First-principles data

When CaNi2F6 (space group P-31m) is calculated with r²SCAN+U, the band-gap shift per unit pressure is 7.0 meV/GPa, the calculated band gap volume deformation potential is -0.60 eV, the calculated volume deformation potential of the minimum direct band gap is -0.52 eV, the logarithmic volume derivative of the magnetic moment is -0.01 and the K is 85.4 GPa.
We ran r²SCAN+rVV10 on VSbSe₃ (space group Pnma) and found that its band-gap shift per unit pressure is 1.3 meV/GPa, its calculated band gap volume deformation potential is -0.04 eV, its calculated volume deformation potential of the minimum direct band gap is -0.16 eV, its logarithmic volume derivative of the magnetic moment is 0.21 and its K is 32.9 GPa.
When the cesium protactinium telluride Cs₃PaTe₄ (space group Cmmm) is calculated with r²SCAN+rVV10, the band-gap shift per unit pressure is 15.8 meV/GPa, the calculated band gap volume deformation potential is -0.30 eV and the K is 19.2 GPa.
We ran r2SCAN on intermetallic Cs₂MgSn (space group Cmcm) and found that its band-gap shift per unit pressure is -80.1 meV/GPa, its calculated band gap volume deformation potential is 0.92 eV, its calculated volume deformation potential of the minimum direct band gap is 0.92 eV and its K is 11.5 GPa.
We ran r²SCAN+rVV10 on C₆H₁₆Cl₂N₂Pd (space group Cc) and found that its band-gap shift per unit pressure is 12.3 meV/GPa, its calculated band gap volume deformation potential is -0.17 eV, its calculated volume deformation potential of the minimum direct band gap is -0.25 eV and its K is 13.8 GPa.
We ran r²SCAN+U on La4Mo2O11 (space group P42/n) and found that its band-gap shift per unit pressure is -1.8 meV/GPa, its calculated band gap volume deformation potential is 0.24 eV, its calculated volume deformation potential of the minimum direct band gap is 0.31 eV and its K is 133 GPa.
When the manganese chromium oxide Mn₄CrO₈ (space group C2/m) is calculated with r²SCAN+U, the band-gap shift per unit pressure is -57.4 meV/GPa, the calculated band gap volume deformation potential is 5.08 eV, the calculated volume deformation potential of the minimum direct band gap is 4.71 eV, the logarithmic volume derivative of the magnetic moment is 0.17 and the K is 88.4 GPa.
We ran r2SCAN on Ba₂(CN₂)F₂ (space group P3̄m1) and found that its band-gap shift per unit pressure is 47.0 meV/GPa, its calculated band gap volume deformation potential is -2.58 eV, its calculated volume deformation potential of the minimum direct band gap is -3.15 eV and its K is 54.9 GPa.
When YAsO₃ (space group P2₁/m) is calculated with r2SCAN, the band-gap shift per unit pressure is -1.2 meV/GPa, the calculated band gap volume deformation potential is 0.14 eV, the calculated volume deformation potential of the minimum direct band gap is 1.05 eV and the K is 111 GPa.
We ran r²SCAN+U on γ-CoV2O6 (space group P-1) and found that its band-gap shift per unit pressure is -29.8 meV/GPa, its calculated band gap volume deformation potential is 2.86 eV, its calculated volume deformation potential of the minimum direct band gap is 0.71 eV, its logarithmic volume derivative of the magnetic moment is -0.05 and its K is 95.7 GPa.
We ran r2SCAN on huntite-type YbAl₃(BO₃)₄ and found that its band-gap shift per unit pressure is 20.3 meV/GPa, its calculated band gap volume deformation potential is -3.99 eV, its calculated volume deformation potential of the minimum direct band gap is -3.99 eV, its logarithmic volume derivative of the magnetic moment is 0.04 and its K is 196 GPa.
When C₂H₄N₈O₂Zn (space group C2/c) is calculated with r²SCAN+rVV10, the band-gap shift per unit pressure is -90.4 meV/GPa, the calculated band gap volume deformation potential is 2.52 eV, the calculated volume deformation potential of the minimum direct band gap is 2.59 eV and the K is 27.9 GPa.
We ran r²SCAN+U on Al2CrO5 (space group C2/c) and found that its band-gap shift per unit pressure is 0.3 meV/GPa, its calculated band gap volume deformation potential is -0.06 eV, its calculated volume deformation potential of the minimum direct band gap is -0.30 eV, its logarithmic volume derivative of the magnetic moment is 0.57 and its K is 230 GPa.
When the yttrium scandium indium selenide Y₂ScIn₃Se₆ (space group C2/m) is calculated with r²SCAN+rVV10, the band-gap shift per unit pressure is -132 meV/GPa, the calculated band gap volume deformation potential is 5.83 eV, the calculated volume deformation potential of the minimum direct band gap is 2.51 eV and the K is 44.2 GPa.
We ran r2SCAN on the lanthanum copper sulfide La₅CuS₈ (space group I4̄) and found that its band-gap shift per unit pressure is -13.7 meV/GPa, its calculated band gap volume deformation potential is 0.94 eV, its calculated volume deformation potential of the minimum direct band gap is 0.11 eV and its K is 68.4 GPa.
We ran r²SCAN+U on Fe(VO)₂(PO₄)₂ (space group P2₁/c) and found that its band-gap shift per unit pressure is -32.0 meV/GPa, its calculated band gap volume deformation potential is 2.99 eV, its calculated volume deformation potential of the minimum direct band gap is 2.99 eV, its logarithmic volume derivative of the magnetic moment is 0.07 and its K is 93.2 GPa.
When C₁₇H₃₈N₄O₃ (space group P1) is calculated with r²SCAN+rVV10, the band-gap shift per unit pressure is 480 meV/GPa, the calculated band gap volume deformation potential is -3.59 eV, the calculated volume deformation potential of the minimum direct band gap is -2.29 eV and the K is 7.5 GPa.
We ran r²SCAN+U on the nickel molybdenum oxide NiMoO₄ (space group Cmcm) and found that its band-gap shift per unit pressure is -19.1 meV/GPa, its calculated band gap volume deformation potential is 1.35 eV, its calculated volume deformation potential of the minimum direct band gap is 0.78 eV, its logarithmic volume derivative of the magnetic moment is 0.05 and its K is 70.5 GPa.
When PdGeRuO₆ (space group P4₂nm) is calculated with r2SCAN, the band-gap shift per unit pressure is 2.7 meV/GPa, the calculated band gap volume deformation potential is -0.65 eV, the calculated volume deformation potential of the minimum direct band gap is -0.65 eV, the logarithmic volume derivative of the magnetic moment is 0.61 and the K is 241 GPa.
We ran r2SCAN on the lanthanum titanium oxide La₂Ti₃O₉ (space group P6₃/m) and found that its band-gap shift per unit pressure is -22.9 meV/GPa, its calculated band gap volume deformation potential is 1.12 eV and its K is 48.7 GPa.
We ran r²SCAN+rVV10 on C₁₁H₁₀N₂ (space group P1̄) and found that its band-gap shift per unit pressure is -119 meV/GPa, its calculated band gap volume deformation potential is 1.30 eV, its calculated volume deformation potential of the minimum direct band gap is 1.30 eV and its K is 10.9 GPa.
When the calcium magnesium vanadium fluoride CaMg₂VF₈ (space group Cmmm) is calculated with r²SCAN+U, the band-gap shift per unit pressure is 11.9 meV/GPa, the calculated band gap volume deformation potential is -1.13 eV, the calculated volume deformation potential of the minimum direct band gap is -1.13 eV, the logarithmic volume derivative of the magnetic moment is 0.01 and the K is 95.7 GPa.
When Y(CH₃ON)₂(HCO₂)₃ (space group C2) is calculated with r2SCAN, the band-gap shift per unit pressure is 20.7 meV/GPa, the calculated band gap volume deformation potential is -0.76 eV, the calculated volume deformation potential of the minimum direct band gap is -0.61 eV and the K is 37.0 GPa.
When Ge₃N₄ (space group I4̄3d) is calculated with r2SCAN, the band-gap shift per unit pressure is 56.7 meV/GPa, the calculated band gap volume deformation potential is -11.7 eV, the calculated volume deformation potential of the minimum direct band gap is -11.3 eV and the K is 206 GPa. In experiments on Ge3N4 (Fd-3m), the bulk modulus is 295 GPa (powder, high-pressure equation of state).